Computed values

compound  symmetry  system  measured  functional  remark  result
Si5GeSn4  C2  Ga substituting for Si (site 5 of 5), 1 in 15  -  HSE06 hybrid DFT  -  calculated widest gap near the Fermi level 0.332 eV; calculated gap between filled and empty levels 0.000 eV
KScPo2  P63/mmc  -  -  r2SCAN meta-GGA  -  formation energy -1.2 eV per atom
SrTl(110)/Ca3BiN(110) stack  -  -  -  r²SCAN+rVV10 with HSE06 band edges  this method failed a lab check: a barrier's change between two metals on one substrate  electron barrier 0.68 eV
TiRe(111)/YOF(0001) junction  -  -  -  r²SCAN+rVV10  this method failed a lab check: work of separation  work of separation 0.716 J/m²
InGaO3 II  -  silicon atom occupying a gallium lattice site, at the allowed chemical potentials that minimize its formation energy  -  r²SCAN with HSE06 band edges  -  formation energy with Fermi level in mid gap -0.64 eV
Sn2SeS3  Cm  -  -  r²SCAN and r²SCAN+rVV10  -  refractive indices for light polarised (at θ = 62° from z and φ = 0° from x) 2.380; refractive indices for light polarised (along c) 2.837; refractive indices for light polarised (along b) 2.846
KAgNpS3  Cmcm  -  -  r2SCAN meta-GGA  -  mean Bader basin volume (K) 21.9 Å³; mean Bader basin volume (Ag) 19.7 Å³; mean Bader basin volume (Np) 19.1 Å³; mean Bader basin volume (S) 30.1 Å³
α-Si3N4  -  nitrogen vacancy defect, at (0, 0, 0.29), Wyckoff 2a  -  r²SCAN with HSE06 band edges  -  zero phonon line (hole capture at charge -1) 3.26 eV; relaxation energy (hole capture at charge -1) 0.92 eV; mean phonon energy (hole capture at charge -1) 78 meV; lower bound on the Huang Rhys factor (hole capture at charge -1) 11.7; classical barrier to nonradiative capture (hole capture at charge -1) 1.50 eV; emission peak if radiative (hole capture at charge -1) 2.35 eV
marcasite-type RuSb2  -  -  smallest direct gap = 0.79 eV (orthorhombic marcasite-type, single crystal, along c, infrared reflectivity)  HSE06 hybrid DFT  -  calculated least direct gap 0.90 eV
Co5B2  Cmmm  -  -  rVV10  doubtful: it relaxed to a cell whose proportions differ from the given one's by over 8%  net magnetic moment 0.8 μB per atom
Mo2CrIr5  Amm2  -  -  r2SCAN meta-GGA  -  elastic constant (C44) 175 GPa; elastic constant (C55) 164 GPa; elastic constant (C66) 168 GPa
tokyoite (Ba2MnV2O8(OH))  -  -  -  r²SCAN+U shifted to the HSE06 gap  -  refractive index at long wavelengths 1.98; electronic permittivity 3.91; refractive index at 589 nm 2.03; birefringence at long wavelengths 0.089; birefringence at 589 nm 0.092; onset of direct absorption at 1 per μm 3.01 eV
beta-Ga2O3  C2/m  C on O's site next to Si on Ga's site  -  HSE06 hybrid DFT  -  metastable transition level above valence band (+4/+3) 1.96 eV; metastable transition level below conduction band (+4/+3) 2.22 eV; metastable transition level above valence band (+3/+2) 2.22 eV; metastable transition level below conduction band (+3/+2) 1.96 eV; metastable transition level above valence band (+2/+1) 1.55 eV; metastable transition level below conduction band (+2/+1) 2.63 eV
Hf2IrPt5  Pbam  -  -  r2SCAN meta-GGA  -  states at Fermi level with spin-orbit coupling 0.43 per eV per atom; cohesive energy with spin-orbit coupling 6.59 eV/atom
CaMg2Ni9  R-3m  -  -  r2SCAN meta-GGA  -  shear modulus 68.4 GPa; Young's modulus 176 GPa; Poisson ratio 0.29; density 6.54 g/cm³; hydrostatic bulk modulus 137 GPa; universal anisotropy index 0.19
GeReO4  C2/m  -  -  r2SCAN meta-GGA  -  net magnetic moment 0.0 μB per atom
Hf5Sn3Ge  P63/mcm  -  -  r2SCAN meta-GGA  -  field gradient Vzz (Sn) -8.31 ×10²¹ V/m²; field gradient's asymmetry (Sn) 0.89; field gradient Vzz (Ge) 11.6 ×10²¹ V/m²; field gradient's asymmetry (Ge) 0.00; quadrupole coupling size (Ge) 54.7 MHz; highest NQR line (Ge) 9.12 MHz
K2Ru(SO4)2·6H2O  P21/c  -  -  HSE06 hybrid DFT  -  calculated band gap 4.1 eV
F-43m InAs(110) on P-43m Cu3VS4(110)  -  -  -  r²SCAN+rVV10 with HSE06 band edges  -  valence offset (film less substrate) 0.50 eV; conduction offset (film less substrate) -1.21 eV
CdZnCo2F8  Cmmm  -  -  r²SCAN+U  -  mean on site force constant (Cd) 193 N/m; mean on site force constant (Zn) 166 N/m; mean on site force constant (Co) 198 N/m; mean on site force constant (F) 107 N/m
ScMn6Sn6  P6/mmm  -  -  r²SCAN+DMFT at 600 K with a fixed double counting  -  magnetic ions' share of the states at the poorer edge of the gap by DMFT, taken as 0 if there is no gap or a wide band sets it 0.00 %
Hf3Zr3PdSb2  P-62m  under biaxial strain of +4.5% in the (0001) plane  -  r2SCAN meta-GGA  -  density of states within about 0.2 eV of the Fermi level 0.507 states/eV per atom; energy relative to the unstrained cell 59.58 meV/atom; mean in-plane stress, positive in tension 9.450 GPa
Sc2As  P4/nmm  -  -  DFT (PBEsol)  -  lowest optical phonon at the zone centre (negative if imaginary) 120.7 cm⁻¹
AlB2P2Sb  P3m1  -  -  SCAN  -  mean electron effective mass 0.37 electron masses
Li4NiRuO6  C2  -  -  r²SCAN+U  -  field gradient Vzz (Ni) -6.11 ×10²¹ V/m²; field gradient's asymmetry (Ni) 0.05; quadrupole coupling size (Ni) 23.9 MHz; highest NQR line (Ni) 12.0 MHz; field gradient Vzz (Ru) 3.32 ×10²¹ V/m²; field gradient's asymmetry (Ru) 0.52
TlAgBaF6  P312  -  -  r²SCAN shifted to the HSE06 gap  -  refractive index at 589 nm (across c) 1.56; refractive index at 589 nm (along c) 1.53
SrSeO3  P21/m  F on O's site, site 2e at 0.83 0.25 0.89  -  r²SCAN with HSE06 band edges  -  unpaired electrons (charge +1) 0.00; unpaired electrons (charge 0) 1; unpaired electrons (charge -1) 0.00
Sr2Bi2O5  P21/m  tin atom occupying a bismuth lattice site, Wyckoff site 2e at 0.62, 0.25, 0.04, growth conditions giving the lowest defect formation energy  -  r²SCAN with HSE06 band edges  -  formation energy with Fermi level at valence band top (charge 0) 1.77 eV; formation energy with Fermi level at valence band top (charge -1) 3.43 eV
Ge3SiO8  P3221  fluorine atom occupying an oxygen lattice site, 6c site at fractional coordinates (0.19, 0.55, 0.92), growth optimized for forming this defect  -  r²SCAN with HSE06 band edges  -  formation energy with Fermi level at valence band top (charge +1) -2.45 eV; formation energy with Fermi level at valence band top (charge 0) 1.93 eV; formation energy with Fermi level at valence band top (charge -1) 5.51 eV
Ag(111)/Y3TaO7(110) stack  -  -  -  r²SCAN+rVV10 with HSE06 band edges  this method failed a lab check: a barrier's change between two metals on one substrate  electron barrier 1.57 eV; hole barrier 3.50 eV
TiNbGaC  P-6m2  neutral titanium on the niobium site, 32-atom simulation cell, with respect to the elemental phases  -  r2SCAN meta-GGA  -  formation energy -0.4 eV
NiScON  P4/mmm  -  -  r2SCAN meta-GGA  -  bulk modulus 210 GPa